Calculated properties

ScGdS₂I₂ (No. 25) by r2SCAN+rVV10 → mean atomic volume 32 Å3/atom
Zr₈Sc₇CuN₁₆ (No. 8) by r2SCAN → mean atomic volume 12 Å3/atom
YAgCl4 (P2/m) by r2SCAN+rVV10 → mean atomic volume 26 Å3/atom
α-Zn₂BaP₂ by r2SCAN → mean atomic volume 21 Å3/atom; vs expt.: Zn2BaP2 (I4/mmm): volume = 21.37 Å³/atom (diffraction)
Ag₂Cr (No. 63) by r2SCAN (remark: not the ground state) → mean atomic volume 17 Å3/atom
ZnPd₃Y₂Si₄ (No. 115), -1% (001) biaxial strain by PET-OMAD-S (machine-learned potential) → mean atomic volume 17 Å3/atom
La₄O₃ (No. 139), +0.5% (001) biaxial strain by SevenNet-0 (machine-learned potential) → mean atomic volume 20 Å3/atom
Ti3TaC (Pm-3m) by N12 → mean atomic volume 14 Å3/atom
ordered GaSe₀.₅S₀.₅ (No. 8), uniaxial [100] strain of -3% by rev-vdW-DF2 (remark: doubtful: it relaxed to a cell whose proportions differ from the given one's by over 8%) → mean atomic volume 24 Å3/atom
PbCdSeTe (No. 156), at 4.5 gigapascals by r2SCAN+rVV10 → mean atomic volume 30 Å3/atom
CuMoNb (No. 129) by r2SCAN → mean atomic volume 15 Å3/atom
ScSrS₂Cl (No. 12) by PET-MAD-S 1.6 (machine-learned potential) → mean atomic volume 26 Å3/atom
Zr₈O₃N (No. 12) by r2SCAN → mean atomic volume 16 Å3/atom
Na₃CaFe₂P₃O₁₂ (No. 15) by r2SCAN+U → mean atomic volume 12 Å3/atom
ZnCo₂Ge₂ (No. 164) by PBEsol → mean atomic volume 13 Å3/atom
C₂N₂S₂Se (No. 62) by rVV10 → mean atomic volume 19 Å3/atom; vs expt.: volume = 20.39 Å³/atom (diffraction)